{"formula": "BiSbSe2Te", "sg": "C2/m", "case": "sheet, 2 layers", "xc": "PBE+D3(BJ)", "cleavage energy [J/m2]": 0.42}
{"formula": "WO3 (tungsten(VI) oxide)", "sg": "P4/nmm", "xc": "PBEsol", "lowest optical phonon at the zone centre (negative if imaginary) [cm⁻¹]": -157.0}
{"formula": "Nd2LuC6", "sg": "I4/mmm", "xc": "a learned potential, at 300 K with vibrations, on a structure that the potential relaxed and DFT didn't", "volume at 300 K with vibrations by a learned potential [Å³ per atom]": 14.61}
{"formula": "TiGeSiO6", "sg": "P2", "case": "uniaxially strained by -2% along [010]", "xc": "r²SCAN", "calculated band gap [eV]": 4.80}
{"formula": "Pd2Ir2GeSi3", "sg": "Pm", "xc": "PET-OMat-S (machine-learned potential)", "lowest optical phonon at the zone centre (negative if imaginary) [cm⁻¹]": 81.39}
{"formula": "XA-type Fe2NiAl", "xc": "PBE", "net moment [μB/atom]": 1.20, "measured": "saturation moment per atom 1.115 μB (inverse Heusler, Hg2CuTi type, SQUID magnetometry)"}
{"formula": "Mn3Pt", "sg": "P63/mmc", "xc": "r²SCAN", "energy of formation [eV/atom]": -0.46}
{"formula": "B2 MgAg", "xc": "PBEsol", "elastic constant C44 [GPa]": 56.04, "Poisson's ratio (Hill average)": 0.310, "longitudinal speed of sound in a polycrystal [km/s]": 4.315, "transverse speed of sound in a polycrystal [km/s]": 2.265, "elastic Debye temperature [K]": 289.5, "measured": "C44 48 GPa (B2, single crystal, 298 K)"}